Simulation summary

| Compound | Space group | System | Theory | Remark | Highest zone-center phonon [cm-1] | measured |
|---|---|---|---|---|---|---|
| MnHf3N | Cmcm | - | PET-OMat-S (machine-learned potential) | without LO-TO splitting | 509 | - |
| HgPb3Se3Te | R3m | at 8 GPa | optPBE-vdW | without LO-TO splitting | 155 | - |
| γ-InSe | R3m | -3% uniaxial strain along [1-100] | r2SCAN+D3(BJ) | without LO-TO splitting | 232 | unstrained InSe (gamma (layered), R3m): highest zone-centre phonon = 227 cm⁻¹ (Raman) |
| C28H20N2O4 | C2/c | P = 1.5 GPa | r2SCAN+D3(BJ) | without LO-TO splitting | 3278 | - |
| Ba2GaSi3 | Pmm2 | - | PET-OMAD-S (machine-learned potential) | without LO-TO splitting | 406 | - |
| Zr2TaS6 | P-3m1 | - | r2SCAN+D3(BJ) | without LO-TO splitting | 372 | - |
| Cr3KSe3 | P63/m | - | r²SCAN | without LO-TO splitting | 277 | - |
| Ru2EuSi2 | I4/mmm | - | r²SCAN | without LO-TO splitting | 397 | - |
| CuRhMo2 | Pmmm | - | PBEsol | without LO-TO splitting | 241 | - |
| HfTe2 | R-3m | - | HSE06+D3(BJ) | without LO-TO splitting | 195 | - |
| CuAuZn4 | P4/mmm | - | PBEsol | without LO-TO splitting | 191 | - |
| Hf2CdCaO6 | Imm2 | - | PBEsol | without LO-TO splitting | 788 | - |